Task: estimate the r2SCAN meta-GGA result for Ca2Pd4AuGa3 in P-4m2.
Answer: computed band gap with SOC 0.00 eV

Task: estimate the r2SCAN and r2SCAN+rVV10 result for La3CuGeSe7 in P63 (remark: signs depend on the cell's orientation).
Answer: electronic part of the linear electro-optic coefficient r<sub>51</sub> 0.99 pm/V, electronic part of the linear electro-optic coefficient r<sub>13</sub> 0.96 pm/V, electronic part of the linear electro-optic coefficient r<sub>33</sub> -0.93 pm/V and electronic part of the linear electro-optic coefficient r<sub>41</sub> 0.00 pm/V

Task: estimate the r2SCAN meta-GGA result for a neutral Si monovacancy (site 3 of 3) in Co<sub>4</sub>Y<sub>2</sub>Si<sub>3</sub>P in P4mm (40-atom cell, μ<sub>i</sub> = μ<sub>i</sub>(pure element)) (remark: doubtful).
Answer: E<sub>form</sub> 3.63 eV

Task: estimate the MACE-MPA-0 (machine-learned potential) result for Pt<sub>2</sub>LaP in Cmmm.
Answer: Voigt–Reuss–Hill shear modulus 36.13 GPa, Hill Young's modulus E<sub>H</sub> 99.14 GPa, Poisson's ratio (Voigt–Reuss–Hill average) 0.372, v<sub>L</sub> (polycrystal) 3.866 km/s, transverse sound velocity v<sub>t</sub> of the polycrystalline aggregate 1.746 km/s and elastic Debye temperature θ<sub>D</sub> 217.3 K

Q: What does r2SCAN meta-GGA give for FrHF<sub>3</sub> in P2<sub>1</sub>/c?
A: The principal component of the electric field gradient at the francium site is -3.95 ×10²¹ V/m², the η of the EFG at Fr is 0.83, the principal component of the electric field gradient at the hydrogen site is 1.06 ×10²¹ V/m², the η of the EFG at H is 0.06, the magnitude of C<sub>Q</sub>(H) is 0.073 MHz and the H NQR frequency ν<sub>NQR</sub> (highest line) is 0.056 MHz.

Q: What does r2SCAN+U give for CrSrBaO<sub>4</sub> in P2<sub>1</sub>/m?
A: The 5p-projected electron count per Ba site in the occupied bands is 5.9, the occupied Ba 5p band centre relative to the VBM is -12.34 eV, the 3d-projected electron count per Cr site in the occupied bands is 4.0, the occupied Cr 3d band centre relative to the VBM is -3.61 eV, the 2p-projected electron count per O site in the occupied bands is 5.1 and the occupied O 2p band centre relative to the VBM is -3.48 eV.

Q: What does r2SCAN meta-GGA give for the (10-10) rubidium hexafluorozirconate surface in P-3m1 (top layer RbF, then 2 F, from the bulk band edges)?
A: The valence band maximum below the vacuum level is 7.90 eV.

Task: estimate the HSE06 + spin-orbit coupling result for Ge5Te4Se in C2/m.
Answer: intrinsic electrical conductivity divided by the relaxation time at 900 K 2.8 ×10¹⁸ per Ω m s

Q: What does r2SCAN+rVV10 give for CmPSe<sub>4</sub> in P-1?
A: The energy above the ground-state hull is 0.0 meV per atom, the cohesive energy (E<sub>coh</sub>) is 4.01 eV atom⁻¹, the ρ is 5.97 g/cm3, the total magnetization is 0.00 μB per formula unit and the ΔE<sub>f</sub> with SOC is -0.918 eV atom⁻¹.

Task: estimate the r2SCAN + spin-orbit coupling result for conduction electrons in PtRb<sub>2</sub>H<sub>4</sub> in P4<sub>2</sub>/mnm.
Answer: thermoelectric power at 900 K and a carrier density of 1e+18 cm⁻³ -757 μV K⁻¹, thermoelectric power at 900 K and a carrier density of 1e+19 cm⁻³ -559 μV K⁻¹, thermoelectric power at 900 K and a carrier density of 1e+20 cm⁻³ -362 μV K⁻¹ and thermoelectric power at 900 K and a carrier density of 1e+21 cm⁻³ -170 μV K⁻¹

Measurements on ZnF2 (P42/mnm) find a C33 of 192.2 GPa, a C44 of 39.5 GPa and a C66 of 80.7 GPa.
Task: estimate the vdW-DF2 result for rutile zinc difluoride.
Answer: elastic stiffness c33 170 GPa, elastic stiffness c44 30.3 GPa and elastic stiffness c66 70.5 GPa

Q: What does r2SCAN meta-GGA give for TiBiSbO<sub>6</sub> in P-31c?
A: The principal component of the electric field gradient at the bismuth site is -7.03 ×10²¹ V/m², the η of the EFG at Bi is 0.00, the magnitude of C<sub>Q</sub>(Bi) is 71.7 MHz, the Bi NQR frequency ν<sub>NQR</sub> (highest line) is 12.0 MHz, the principal component of the electric field gradient at the titanium site is 1.77 ×10²¹ V/m² and the η of the EFG at Ti is 0.00.

Task: estimate the HSE06 hybrid DFT result for BeCuGaSe3 in Cc (+0.5% biaxial strain in the (001) plane).
Answer: computed smallest valence-to-conduction band gap at the same k-point 2.112 eV, E<sub>strained</sub> − E<sub>unstrained</sub> 0.470 meV per atom and mean in-plane stress (negative in compression) 0.659 GPa

Task: estimate the HSE06 hybrid DFT result for a random alloy of Ta1.25Nb0.75O5 in C2/c.
Answer: computed energy gap 4.37 eV

Task: estimate the r2SCAN+rVV10 result for RhLaSr in P3m1.
Answer: position of the reflectivity dip 420 nm and R at the reflectance dip 43 %

Q: What does r2SCAN+rVV10 give for FePt(101) on top of K<sub>2</sub>Pt(111)?
A: The shortest distance across the interface is 2.51 Å and the interface dipole is 3.37 eV.

Q: What does r2SCAN+rVV10 give for tin ditelluride in R-3m?
A: The plasma frequency ω<sub>p</sub> is 2.72 eV, the Fermi velocity v<sub>F</sub> (rms) is 5.41 ×10⁵ m/s, the ρ<sub>0λ</sub> product is 37.2 ×10⁻¹⁶ Ω m², the smallest intraband plasma frequency is 2.48 eV, the ħω_p (max) is 3.15 eV and the product of resistivity and electron mean free path along the most favourable axis is 28.4 ×10⁻¹⁶ Ω m².

Q: What does r2SCAN meta-GGA give for Yb<sub>8</sub>Si<sub>11</sub> in Imm2?
A: The V/N is 20.4 Å³/atom.

Task: estimate the r2SCAN+rVV10 result for Na<sub>2</sub>KCsSe<sub>2</sub> in P4mm.
Answer: nearest-neighbour bond length d(Na–Se) 2.92 Å, nearest-neighbour bond length d(Cs–Se) 3.48 Å and nearest-neighbour bond length d(K–Se) 3.56 Å

Q: What does r2SCAN+D3(BJ) give for GaRbPH in P6<sub>3</sub>mc (constrained to the RbAlPH lattice)?
A: The average ε<sub>∞</sub> is 5.817, the n<sub>∞</sub> (orientational average) is 2.412 and the linear birefringence (e-ray index minus o-ray index) is -0.496.

Q: What does r2SCAN+rVV10 give for Rb3K3Se4S2 in P-62m?
A: The energy above the ground-state hull is 13 meV per atom, the cohesive energy (E<sub>coh</sub>) is 2.96 eV atom⁻¹ and the ρ is 3.00 g/cm3.

Task: estimate the HSE06 hybrid DFT result for C<sub>14</sub>H<sub>19</sub>BO<sub>4</sub> in P2<sub>1</sub>.
Answer: computed energy gap 4.96 eV

Task: estimate the r2SCAN+rVV10 result for C<sub>7</sub>H<sub>8</sub>O<sub>4</sub> in P2<sub>1</sub>/c.
Answer: ΔE(VB1–VB2) 0.00 eV

Task: estimate the r2SCAN meta-GGA result for ordered MgSe<sub>0.5</sub>Te<sub>0.5</sub> in P4/mmm.
Answer: computed energy gap 1.28 eV